Computed values

SbSe (Cmce)
functional: r2SCAN+D4, harmonic, at constant volume
harmonic heat capacity at 298 K by r2SCAN: 48.4 J/(mol K)

NaLa2OsO6 (P21/c)
functional: DFT-r2SCAN
isochoric heat capacity (50 K): 39 J/(mol K)
isochoric heat capacity (100 K): 94 J/(mol K)
isochoric heat capacity (200 K): 167 J/(mol K)
isochoric heat capacity (298 K): 202 J/(mol K)
isochoric heat capacity (600 K): 235 J/(mol K)
isochoric heat capacity (1000 K): 244 J/(mol K)

TaPd9Sn2 (P4/mmm)
functional: DFT-r2SCAN
energy above hull: 3 meV/atom
cohesive energy: 4.78 eV/atom
states at Fermi level: 0.26 per eV per atom
unenhanced Sommerfeld coefficient: 7.4 mJ/(mol K²)
density: 12.09 g/cm³
formation energy with spin-orbit coupling: -0.494 eV/atom

Cs2LiNiBr6 (P-3m1)
functional: r2SCAN+U+rVV10
energy above hull: 50 meV/atom
states at Fermi level: 0.28 per eV per atom
unenhanced Sommerfeld coefficient: 6.7 mJ/(mol K²)
density: 4.54 g/cm³

CoMo3 (Immm), +1% uniaxial strain along [001], other dimensions held
functional: PBEsol+DMFT
electronic heat capacity coefficient γ: 26.012 mJ/(mol K²)

rock-salt TaC
functional: r2SCAN, quasi-harmonic to first order, at constant pressure, with the electrons' part, if any
heat capacity at constant pressure at 300 K by r2SCAN: 38.0 J/(mol K)
experiment: heat capacity = 8.79 cal/(mol K) (298 K)

V2Se9 (C2/c)
functional: r2SCAN+rVV10
isochoric heat capacity (50 K): 92 J/(mol K)
isochoric heat capacity (100 K): 174 J/(mol K)
isochoric heat capacity (200 K): 236 J/(mol K)
isochoric heat capacity (298 K): 256 J/(mol K)
isochoric heat capacity (600 K): 270 J/(mol K)
isochoric heat capacity (1000 K): 273 J/(mol K)

Sc3Pd2Cu (P4/mmm)
functional: DFT-r2SCAN
energy above hull: 0.0 meV/atom
cohesive energy: 4.73 eV/atom
states at Fermi level: 0.65 per eV per atom
unenhanced Sommerfeld coefficient: 9.12 mJ/(mol K²)
density: 6.48 g/cm³

W2MoAl4Ge2 (C2)
functional: DFT-r2SCAN
energy above hull: 55 meV/atom
cohesive energy: 5.00 eV/atom
states at Fermi level: 0.29 per eV per atom
unenhanced Sommerfeld coefficient: 6.12 mJ/(mol K²)
density: 8.81 g/cm³
formation energy with spin-orbit coupling: -0.132 eV/atom

Zr2Ni2As3 (C2/m)
functional: DFT-r2SCAN
energy above hull: 37 meV/atom
cohesive energy: 5.07 eV/atom
states at Fermi level: 0.45 per eV per atom
unenhanced Sommerfeld coefficient: 7.35 mJ/(mol K²)
density: 7.45 g/cm³

Pu2Ni2Sn (P4/mbm)
functional: DFT-r2SCAN
energy above hull: 33 meV/atom
cohesive energy: 4.21 eV/atom
states at Fermi level: 1.31 per eV per atom
unenhanced Sommerfeld coefficient: 15.40 mJ/(mol K²)
density: 12.13 g/cm³
formation energy with spin-orbit coupling: -0.430 eV/atom

Ni7AlSn2As2 (I4/mmm)
functional: DFT-r2SCAN
energy above hull: 76 meV/atom
cohesive energy: 4.29 eV/atom
states at Fermi level: 0.39 per eV per atom
unenhanced Sommerfeld coefficient: 10.9 mJ/(mol K²)
density: 7.58 g/cm³
formation energy with spin-orbit coupling: -0.257 eV/atom

Sc4SnTe4 (C2/m)
functional: r2SCAN+rVV10
energy above hull: 24 meV/atom
cohesive energy: 4.64 eV/atom
states at Fermi level: 0.13 per eV per atom
unenhanced Sommerfeld coefficient: 2.79 mJ/(mol K²)
density: 5.37 g/cm³
formation energy with spin-orbit coupling: -1.267 eV/atom

LaPt2AlSi (P4/nmm)
functional: DFT-r2SCAN
energy above hull: 0.0 meV/atom
cohesive energy: 5.92 eV/atom
states at Fermi level: 0.60 per eV per atom
unenhanced Sommerfeld coefficient: 7.00 mJ/(mol K²)
density: 10.29 g/cm³
formation energy with spin-orbit coupling: -1.196 eV/atom

Na6ZnGe2 (C2/m)
functional: DFT-r2SCAN
energy above hull: 0.0 meV/atom
cohesive energy: 1.90 eV/atom
states at Fermi level: 0.013 per eV per atom
unenhanced Sommerfeld coefficient: 0.27 mJ/(mol K²)
density: 2.60 g/cm³

BiRhSe (P2_13)
functional: DFT-r2SCAN
isochoric heat capacity (50 K): 23.4 J/(mol K)
isochoric heat capacity (100 K): 50.7 J/(mol K)
isochoric heat capacity (200 K): 67.2 J/(mol K)
isochoric heat capacity (298 K): 71.4 J/(mol K)
isochoric heat capacity (600 K): 73.8 J/(mol K)
isochoric heat capacity (1000 K): 74.4 J/(mol K)

VMnAl (P3m1)
functional: DFT-r2SCAN
cohesive energy: 4.15 eV/atom
states at Fermi level: 0.23 per eV per atom
unenhanced Sommerfeld coefficient: 1.62 mJ/(mol K²)
density: 5.36 g/cm³

Ag2AuIn (P4/mmm)
functional: DFT-r2SCAN
lowest optical phonon at the zone centre (negative if imaginary): 66.24 cm⁻¹
mean linear thermal expansion coefficient at 300 K: 23.06 10⁻⁶/K
mean Grüneisen parameter at 300 K: 3.125
heat capacity at constant pressure at 300 K: 105.28 J/(mol K)
entropy at 298.15 K: 193.28 J/(mol K)

Ni4Cu3 (I4/mmm)
functional: PBEsol+DMFT
electronic heat capacity coefficient γ: 63.035 mJ/(mol K²)

Lu2MoO6 (P2/c)
functional: r2SCAN, quasi-harmonic to first order, at constant pressure, with the electrons' part, if any
heat capacity at constant pressure at 300 K by r2SCAN: 173.7 J/(mol K)

Ti2TcIr (Fm-3m), double counting: fixed, bands: r2scan, kelvin: 600
functional: r2SCAN+DMFT at 600 K with a fixed double counting
magnetic ions' share of the states at the poorer edge of the gap by DMFT, taken as 0 if there is no gap or a wide band sets it: 0.00 %
electronic heat capacity coefficient by DMFT: 2.0 mJ/(mol K²)

MgBe2N2 (P-3m1)
functional: DFT-r2SCAN
isochoric heat capacity (50 K): 1.0 J/(mol K)
isochoric heat capacity (100 K): 10.0 J/(mol K)
isochoric heat capacity (200 K): 43.0 J/(mol K)
isochoric heat capacity (298 K): 71.0 J/(mol K)
isochoric heat capacity (600 K): 106.0 J/(mol K)
isochoric heat capacity (1000 K): 117.5 J/(mol K)

SO3 (P21/c)
functional: r2SCAN+rVV10
isochoric heat capacity (50 K): 13.2 J/(mol K)
isochoric heat capacity (100 K): 26.0 J/(mol K)
isochoric heat capacity (200 K): 47.2 J/(mol K)
isochoric heat capacity (298 K): 61.6 J/(mol K)
isochoric heat capacity (600 K): 83.2 J/(mol K)
isochoric heat capacity (1000 K): 92.4 J/(mol K)

CaMgAuGa (Amm2)
functional: DFT-r2SCAN
energy above hull: 65 meV/atom
cohesive energy: 3.09 eV/atom
states at Fermi level: 0.36 per eV per atom
unenhanced Sommerfeld coefficient: 3.36 mJ/(mol K²)
density: 6.40 g/cm³
formation energy with spin-orbit coupling: -0.598 eV/atom

ordered Cd0.75Zn0.25Te (I-42m)
functional: r2SCAN+rVV10
isochoric heat capacity (50 K): 25.2 J/(mol K)
isochoric heat capacity (100 K): 39.8 J/(mol K)
isochoric heat capacity (200 K): 47.0 J/(mol K)
isochoric heat capacity (298 K): 48.6 J/(mol K)
isochoric heat capacity (600 K): 49.6 J/(mol K)
isochoric heat capacity (1000 K): 49.8 J/(mol K)

Na2SrMgBi2 (Pmc2_1)
functional: r2SCAN+rVV10
vibrational entropy (50 K): 46.2 J/(mol K)
vibrational entropy (100 K): 112.8 J/(mol K)
vibrational entropy (200 K): 203.4 J/(mol K)
vibrational entropy (298 K): 259.8 J/(mol K)
vibrational entropy (600 K): 363.0 J/(mol K)
vibrational entropy (1000 K): 439.2 J/(mol K)

Ti5Ga3Al (P6_3/mcm)
functional: DFT-r2SCAN
energy above hull: 43 meV/atom
cohesive energy: 4.41 eV/atom
states at Fermi level: 0.62 per eV per atom
unenhanced Sommerfeld coefficient: 13.14 mJ/(mol K²)
density: 5.51 g/cm³

MoB4 (P6_3/mmc)
functional: DFT-r2SCAN
lowest optical phonon at the zone centre (negative if imaginary): 133.2 cm⁻¹
mean linear thermal expansion coefficient at 300 K: 4.213 10⁻⁶/K
mean Grüneisen parameter at 300 K: 1.235
heat capacity at constant pressure at 300 K: 71.75 J/(mol K)
entropy at 298.15 K: 48.475 J/(mol K)
experiment: MoB4 (phase not stated): linear thermal expansion coefficient = 6.5 10⁻⁶/K

SmSI (R-3m)
functional: r2SCAN+rVV10
isochoric heat capacity (50 K): 32.7 J/(mol K)
isochoric heat capacity (100 K): 52.5 J/(mol K)
isochoric heat capacity (200 K): 66.9 J/(mol K)
isochoric heat capacity (298 K): 70.8 J/(mol K)
isochoric heat capacity (600 K): 73.8 J/(mol K)
isochoric heat capacity (1000 K): 74.4 J/(mol K)

Mg3N2 (P6_3/mmc)
functional: DFT-PBEsol
lowest optical phonon at the zone centre (negative if imaginary): 138.0 cm⁻¹
mean linear thermal expansion coefficient at 300 K: 8.104 10⁻⁶/K
thermal expansion coefficient across the c axis at 300 K: 8.860 10⁻⁶/K
thermal expansion coefficient along the c axis at 300 K: 6.591 10⁻⁶/K
mean Grüneisen parameter at 300 K: 1.098
heat capacity at constant pressure at 300 K: 95.00 J/(mol K)
experiment: Mg3N2 (Ia-3): linear thermal expansion coefficient = 11.4 10⁻⁶/K (film, 100 nm, 300 to 900 K, X-ray diffraction), heat capacity = 104.53 J/(mol K) (298 K)

amorphous boron-carbon-nitrogen-hydrogen (45 at.% B, 5 at.% C, 40 at.% N and 10 at.% H, 2.497 g/cc)
functional: r2SCAN+rVV10
remark: a learned potential made the glass
vibrational entropy at 300 K: 0.729 k_B per atom
zero-point energy: 162 meV/atom

Ca3Au2Ge (Cmmm)
functional: DFT-r2SCAN
energy above hull: 78 meV/atom
cohesive energy: 3.57 eV/atom
states at Fermi level: 0.41 per eV per atom
unenhanced Sommerfeld coefficient: 5.88 mJ/(mol K²)
density: 6.90 g/cm³
formation energy with spin-orbit coupling: -0.741 eV/atom